DFT results

We ran HSE on tetragonal CoBaLi2O4 (I-42m) and found that its calculated energy gap is 2.75 eV. When rhombohedral CoDyH6 (R-3m) is calculated with HSE (remark: 4f levels left out), the calculated energy gap is 2.41 eV. We ran GGA-PBEsol on orthorhombic AlCdH5 (Immm) and found that its calculated energy gap is 0.00 eV. We ran r2SCANh on trigonal Y7As3Se6 (P-31m) and found that its calculated energy gap is 1.14 eV. We ran HSE on monoclinic Ti2ThCu2O7 (C2/m) and found that its calculated energy gap is 2.03 eV. When Hf2Se3S (P-3m1) is calculated with r2SCAN+rVV10, the calculated energy gap is 0.84 eV. In experiments on Hf2Se3S (alloy, P-3m1), the band gap is 1.35 eV (300 K, optical absorption edge). When triclinic SbPO2F6 (P-1) is calculated with HSE06+D3(BJ), the calculated energy gap is 7.07 eV. We ran PBE0 on orthorhombic Dy2Ba3P4S16 (Pbcn) (remark: 4f levels left out) and found that its calculated energy gap is 4.17 eV. When Sn2Cu5S7 (C2) (+2.4% biaxial strain in the (100) plane) is calculated with r²SCAN, the calculated energy gap is 0.00 eV. Experimentally, Sn2Cu5S7 (C2) has an optical gap of 1.45 eV (film, direct, p-type, 5.3e20 cm-3 holes, Tauc plot). We ran r2SCAN+U on monoclinic NiLa2GeO6 (P21/c) and found that its calculated energy gap is 3.63 eV. When chalcopyrite GaAgS2 (I-42d) (-1.5% strain applied along the [001] axis) is calculated with WC, the calculated energy gap is 1.05 eV. Experimentally, unstrained GaAgS2 (I-42d) has a band gap of 2.7 eV. When LiAg3O2 (Ibam) is calculated with evGW0, the calculated energy gap is 1.95 eV. We ran LDA on the (010) face of monoclinic VSrO3 (P21/m) (thickness t = 4.0 Å) and found that its calculated energy gap is 0.38 eV. When ScNbO4 (C2/m) (+1.6% biaxial strain in the (001) plane) is calculated with DSH, the calculated energy gap is 6.12 eV. Measurements on unstrained ScNbO4 (monoclinic wolframite-type, P2/c) find a band gap of 4.8 eV (powder, UV-vis diffuse reflectance). We ran DD-r2SCANH on trigonal ZnS (P3m1) (biaxially strained by +2% in the (10-10) plane, cell otherwise fixed) and found that its calculated energy gap is 3.65 eV. In the lab, ZnS (sphalerite, F-43m) shows a band gap of 3.8 eV (p-type). We ran HSE on monoclinic NpTh2Rb3N6 (C2/m) and found that its calculated energy gap is 2.12 eV. When Rb2Mo2O7 (P-1) is calculated with r²SCAN, the calculated energy gap is 3.87 eV. We ran mBEEF on monoclinic ordered Sc0.5Al0.25Ga0.25N (C2/m) (+2.4% equibiaxial strain in (001)) and found that its calculated energy gap is 1.73 eV. When monoclinic AuCs3BrF (P21/m) is calculated with r2SCAN+rVV10, the calculated energy gap is 3.29 eV. When orthorhombic Ga2InBa (Pnma) is calculated with r²SCAN, the calculated energy gap is 0.00 eV. We ran HSE on cubic InZnRhTi (F-43m) and found that its calculated energy gap is 0.00 eV. We ran r²SCAN on orthorhombic Ga2Cu6Sc2Ba3O5 (Pmm2) and found that its calculated energy gap is 0.00 eV. We ran CAM-B3LYP on orthorhombic HgCd2Te3 (Cmc21) and found that its calculated energy gap is 3.34 eV. We ran HSE on Rb3PS4 (Pnma) and found that its calculated energy gap is 4.08 eV.